Simulation summary

BiN3S4Cl4 (P-1) by r²SCAN+rVV10 => K/μ 2.23, speed of sound (longitudinal) 2.80 km/s, transverse sound velocity 1.48 km/s, average sound speed v$_{avg}$ 1.66 km/s, Debye temperature 172 K, amorphous limit of the lattice thermal conductivity 0.39 W/m·K
HgBeS$_{2}$ (mercury beryllium sulfide) (I-42d, #122), Tm$_{\mathrm{Hg}}$ by HSE06 (remark: further charges may be stable; 4f levels left out) => (+/0) CTL above the VBM 2.48 eV, (+/0) CTL below the CBM 0.02 eV
Ti$_{3}$Ir$_{2}$ZnGa$_{2}$Al (Amm2, #38) by PBEsol => lowest optical phonon frequency at Γ (imaginary shown as negative) 74.70 cm^-1, λ 0.574, conduction-electron mean free path at room temperature 2.681 nm
InNbS$_{2}$ (indium niobium sulfide) (P6$_{3}$/mmc, #194) by r2SCAN => elastic constant C$_{11}$ 136 GPa, elastic constant C$_{12}$ 48.8 GPa, elastic constant C$_{13}$ 6.0 GPa, elastic constant C$_{33}$ 117 GPa, elastic constant C$_{44}$ 11.4 GPa
Y2WMoGe2C (Cm) by PBEsol => formation enthalpy -0.58 eV atom⁻¹
SrCa2WN4 (Pmn21) by r2SCAN => V/N 17.5 Å³/atom; vs measured: SrCa2WN4 (Pbca): volume 16.82 Å³/atom (diffraction)
SnSSe (C2/m, #12) by rVV10 => formation enthalpy -0.39 eV atom⁻¹
Ti$_{6}$O (titanium oxide) (P-31m, #162) by r2SCAN => bulk modulus K 142 GPa
γ-Sn$_{3}$N$_{4}$, C$_{\mathrm{N}}$ by r²SCAN with HSE06 band edges => unpaired-electron count n$_{unp}$ at a net charge of +3 0.00, unpaired-electron count n$_{unp}$ at a net charge of +1 2, unpaired-electron count n$_{unp}$ at a net charge of 0 1, unpaired-electron count n$_{unp}$ at a net charge of -1 0.00
Ir-Hg-Ga compound Ir$_{2}$HgGa (P4/mmm, #123) by r2SCAN => density ρ 17.44 g cm⁻³, average nearest-neighbor distance 2.662 Å
hexagonal PtSn by r2SCAN => ħω_p 7.4 eV, Fermi-surface rms of the electron group velocity 1.12 ×10⁶ m/s, density of states at the Fermi level for both spins 0.34 per eV per atom, λ$_{e}$-ph 0.37, electron–phonon transport coupling constant λ$_{tr}$ 0.36, phonon energy at which the cumulative transport electron-phonon coupling reaches half its total 8.7 meV
Rh$_{2}$UO$_{6}$ (rhodium uranium oxide) (P4$_{2}$/mnm, #136) by r2SCAN => bulk modulus K 224 GPa
pyrite-type PbO$_{2}$, mobile electrons by r²SCAN with spin–orbit coupling (remark: The undoped crystal's own electrons and holes change the coefficient by 10 μV/K or more up to 10¹⁹ per cm³ at 300 K, up to 10²⁰ at 600 K and up to 10²⁰ at 900 K, and the second set's often at heavier doping and lower temperature too. Those values, of which some even have their sign reversed, hang on the overlap, and on giving electrons and holes the same relaxation time. r2SCAN can close a real gap. HSE06 gives these bands no gap) => largest ratio of power factor to scattering time at room temperature 1.7 ×10¹⁰ W/(m K² s), largest ratio of power factor to scattering time at 600 K 5.3 ×10¹⁰ W/(m K² s), largest ratio of power factor to scattering time at 900 K 9.2 ×10¹⁰ W/(m K² s)
EuYbH$_{2}$Br$_{2}$ (P4mm, #99) by r²SCAN shifted to the HSE06 gap => calculated absorption onset energy minus bandgap 0.14 eV, photon energy at which the direct absorption coefficient reaches 10 μm⁻¹ 3.26 eV, optical absorption coefficient for vertical transitions at a wavelength of 589 nm 0.00 per μm, ideal solar cell efficiency for a 0.5 μm thick absorber with direct absorption only 9.5 %
Y-Rh-Cu compound Y$_{2}$RhCu (P4/mmm, #123) by r2SCAN => formation enthalpy -0.54 eV atom⁻¹
Rb4CaU3S12 (Im-3m) by r²SCAN+rVV10 shifted to the HSE06 gap => long-wavelength refractive index 2.93, ion-clamped dielectric constant 8.59, refractive index at a wavelength of 589 nm 2.11, photon energy at which the direct absorption coefficient reaches 1 μm⁻¹ 1.30 eV, calculated absorption onset energy minus bandgap 0.03 eV, photon energy at which the direct absorption coefficient reaches 10 μm⁻¹ 1.38 eV
Sc$_{2}$Ir$_{5}$P$_{2}$ (scandium iridium phosphide) (P4/mmm, #123) by PBEsol with spin–orbit coupling => room-temperature resistivity 29.0 μΩ·cm
RbKGeSeS$_{2}$ (C2/m, #12) by r²SCAN with spin–orbit coupling => VB spin splitting 0.00 meV, valence-band spin-splitting coefficient α 0.00 eV Å, spin splitting of the conduction band 0.00 meV, linear spin-splitting coefficient of the conduction band 0.00 eV Å
Gd$_{3}$Si$_{2}$S$_{8}$At (C2/c, #15) by r2SCAN => energy above the ground-state hull 7 meV per atom, density ρ 5.08 g cm⁻³, formation energy with SOC -1.576 eV atom⁻¹
WN (10-10) on a V (110) substrate by r²SCAN+rVV10 => ideal work of separation 5.17 J/m², smallest cross-interface atomic separation 1.88 Å, work function of WN minus that of V 0.262 eV
Li$_{2}$CeN$_{2}$ (lithium cerium nitride) (P-3m1, #164) by r2SCAN => shear modulus G 68.0 GPa, Young's modulus of elasticity 171 GPa, lateral contraction ratio ν 0.26, density ρ 5.02 g cm⁻³, bulk modulus B 117 GPa, universal anisotropy index (5G_V/G$_{R}$ + K$_{V}$/K$_{R}$ − 6) 0.70
Au2SbSe (Cm) by r2SCAN => elastic constant C$_{46}$ 9.6 GPa
Mg6PtAu12 (R-3) by r2SCAN => DOS at the Fermi level 0.27 per eV per atom
Sc$_{4}$S (scandium sulfide) (R-3m, #166) by LDA (remark: without LO-TO splitting) => maximum zone-center phonon frequency (no LO-TO splitting) 378 cm^-1